Experimental results

Experiment gives Y4NiMg (F-43m, 96 atoms per cell, X-ray diffraction) a volume of the unit cell of 2560 Å³.